Calculated properties

Q: What does r2SCAN+rVV10 give for C13H9N3O5 (P2_1, #4)?
A: The E_f is -0.1 eV per atom.

Q: What does r2SCANh give for SrW2O6 (C2/m, #12)?
A: The E_f is -2.5 eV per atom.

Q: What does OFR2 give for ScPdIn (Cmcm, #63) (remark: doubtful: it includes the strain energy of another functional's geometry)?
A: The E_f is -0.7 eV per atom.

Q: What does r2SCAN+U give for K2Ti5O11 (C2/m, #12)?
A: The E_f is -3.1 eV per atom.

Task: estimate the LAK result for TiTaMo4 (F-43m, #216) (remark: doubtful: it includes the strain energy of another functional's geometry).
Answer: E_f 0.0 eV per atom

Task: estimate the AM05 result for Ag2MgGeSeTe3 (Cm, #8) (remark: doubtful: it includes the strain energy of another functional's geometry).
Answer: E_f -0.3 eV per atom

Task: estimate the r2SCAN meta-GGA result for VCu4Au5 (P4/mmm).
Answer: E_f -0.1 eV per atom

Task: estimate the r2SCAN meta-GGA result for Ba2Sr2Ga3 (C2/m, #12).
Answer: E_f -0.3 eV per atom

Q: What does r2SCAN meta-GGA give for Cu6OF11 (P1, #1)?
A: The E_f is -1.7 eV per atom.

Task: estimate the MACE-MPA-0 (machine-learned potential) result for DyHgPb (F-43m).
Answer: E_f -0.2 eV per atom

Q: What does r2SCAN+U give for CoB2S4O16 (P2_1/c, #14)?
A: The E_f is -1.7 eV per atom.

Q: What does HSE06+D3 give for skippenite (Bi2TeSe2) (R-3m)?
A: The E_f is -0.3 eV per atom.
Measurements on Bi2TeSe2 (R-3m) find a formation enthalpy of -128 kJ/mol, or -0.265 eV/atom.

Task: estimate the rMS-RPBEl result for InAl3As2Sb2 (P3m1).
Answer: E_f -0.2 eV per atom

Task: estimate the r2SCAN meta-GGA result for TiTa (P2_1/m, #11).
Answer: E_f 0.1 eV per atom

Task: estimate the PET-OMATPES (a learned potential that was trained on r2SCAN), at its own relaxed structure and not DFT's result for monoclinic WO2 (P21/c).
Answer: E_f -2.0 eV per atom
As measured, it has a formation enthalpy of -589.6 kJ/mol, or -2.037 eV/atom (298 K, Kubaschewski thermochemical tables).

Task: estimate the SCAN result for chalcopyrite AgAlS2.
Answer: E_f -0.9 eV per atom

Task: estimate the PET-MAD-S 1.6 (machine-learned potential) result for OsRuP4 (P2/m, #10).
Answer: E_f -0.7 eV per atom

Task: estimate the optB88-vdW result for CaCu2Si (R-3m).
Answer: E_f -0.3 eV per atom

Q: What does rVV10 give for SnIn6Te10 (R-3m, #166)?
A: The E_f is -0.2 eV per atom.

Task: estimate the r2SCAN meta-GGA result for BaY4Al5 (P4/mmm, #123).
Answer: E_f -0.4 eV per atom

Task: estimate the r2SCAN meta-GGA result for Pd3Bi2Sb2 (C2/m, #12).
Answer: E_f -0.3 eV per atom

Q: What does MACE-MPA-0 (machine-learned potential) give for Fe2Pd7 (Fmmm, #69)?
A: The E_f is -0.1 eV per atom.

Task: estimate the r2SCAN+U result for MgNiZrO4 (P4_122, #91).
Answer: E_f -2.8 eV per atom

Q: What does HSE06 hybrid DFT give for Nb6TiPt (Pm-3)?
A: The E_f is -0.3 eV per atom.

Q: What does SCAN give for ordered Ta0.8Nb0.2Mo (P4/mmm, #123) (remark: doubtful: it includes the strain energy of another functional's geometry)?
A: The E_f is -0.2 eV per atom.

Task: estimate the r2SCAN+rVV10 result for C10H16CaCuO10 (P-1, #2).
Answer: E_f -0.8 eV per atom

Task: estimate the vdW-DF-cx result for Nb4MoN5 (Amm2).
Answer: E_f -1.5 eV per atom

Task: estimate the r2SCAN meta-GGA result for TlIn2S4 (Fd-3m, #227).
Answer: E_f -0.6 eV per atom

Task: estimate the DFT-LDA result for cubic perovskite BaNbO3.
Answer: E_f -3.4 eV per atom

Task: estimate the r2SCAN+rVV10 result for Li2SrPaBr8 (P-1, #2).
Answer: E_f -1.8 eV per atom

Task: estimate the r2SCAN meta-GGA result for CaRh2Ge (P6_3/mmc, #194).
Answer: E_f -0.7 eV per atom

Q: What does r2SCAN+SOC give for Zr3TiAs4 (P3m1) (remark: doubtful: it includes the strain energy of another functional's geometry)?
A: The E_f is -1.3 eV per atom.